## HfPd2Mg [P63/mmc]
r²SCAN results
heat of formation: -0.65 eV atom⁻¹

## Cu4IBr2Cl [I-42m]
r²SCAN results
heat of formation: -0.34 eV atom⁻¹

## Pt5Ge [C2/m]
PET-MAD-S 1.6 (machine-learned potential) results
heat of formation: -0.21 eV atom⁻¹

## Ra2LaCu2CoO7 [Pmmm]
r2SCAN+U results
heat of formation: -2.09 eV atom⁻¹

## NaAuScTe3 [Cmcm]
r2SCAN+rVV10 results
heat of formation: -0.87 eV atom⁻¹

## tetragonal CsAuI3 perovskite [I4/mmm]
r²SCAN results
heat of formation: -0.84 eV atom⁻¹

## Mg2LuTaO6 [R3]
r²SCAN results
heat of formation: -3.31 eV atom⁻¹

## Ca2GaSbO6 [P21/c]
r2SCAN+rVV10 results
heat of formation: -2.56 eV atom⁻¹

## defect chalcopyrite cadmium indium telluride
SCAN results
heat of formation: -0.43 eV atom⁻¹

## dibarium silicide [P-62m]
r²SCAN results
heat of formation: -0.41 eV atom⁻¹
experiment: Ba2Si (Pnma): formation enthalpy = -107 kJ/mol, or -0.371 eV/atom (powder, Knudsen effusion vapour pressures)

## potassium aluminum double tungstate [P-3m1]
r²SCAN results
heat of formation: -2.55 eV atom⁻¹

## Ba3Ag2Sb4 [C2/m]
optB88-vdW results
remark: doubtful: it includes the strain energy of another functional's geometry
heat of formation: -0.70 eV atom⁻¹